DFT results

According to r²SCAN with HSE06 band edges, a Lu/InP(001) Schottky junction (remark: this method failed a lab check: a barrier's change between two contacts on one III–V crystal; this method failed a lab check: a barrier's change between two nitrides or other such compounds on Si or Ge) has an electron Schottky barrier of 0.186 eV and a hole Schottky barrier of 1.15 eV.
According to r²SCAN+rVV10 with HSE06 band edges, Te on As's site in Ba3Si2As4 [C2/c] (site 8f at 0.24 0.43 0.25) has a trap level Et − Ev (+/0) of 1.31 eV and a trap depth Ec − Et (+/0) of 0.02 eV.
At the OFR2 level, A15 V3Au [Pm-3n] (remark: doubtful: it includes the strain energy of another functional's geometry) shows a formation enthalpy of -0.07 eV atom⁻¹.
According to r²SCAN + SOC, MnRhCuSn [F-43m] has a Mn orbital moment for magnetization along the a axis of 0.012 μ_B and a Cu orbital moment for magnetization along the a axis of 0.002 μ_B.
At the r2SCAN meta-GGA level, MgIn [I41/amd] shows an EFG Vzz (Mg) of -0.11 ×10²¹ V/m², a Mg quadrupolar asymmetry parameter ηQ of 0.00, a modulus of the magnesium nuclear quadrupole coupling e²Qq/h of 0.534 MHz, a highest-frequency Mg NQR line of 0.160 MHz, an EFG Vzz (In) of 5.53 ×10²¹ V/m² and an In quadrupolar asymmetry parameter ηQ of 0.00.
According to HSE06+D3(BJ), a two-dimensional structure of titanium ditelluride [No. 166] (number of layers: 1) (remark: doubtful) has a workfunction of 4.75 eV. When TiTe2 (1T-CdI2 type, P-3m1) is measured, the work function is 5.5 eV ((001) face, very-low-energy electron diffraction).
According to r2SCAN meta-GGA, the (010) surface of CrSn2 [Fddd] (ending in half a plane of Cr2Sn2 over Sn, Sn, Cr2Sn2 and Sn) has a magnetization integrated within the sphere around each topmost Cr atom of 3.49 μ_B.
According to HSE06 hybrid DFT, TiSe₂O₅ [No. 15] has a calculated minimum vertical gap between the valence and conduction bands of 2.89 eV and a calculated fundamental gap including spin–orbit effects of 2.79 eV.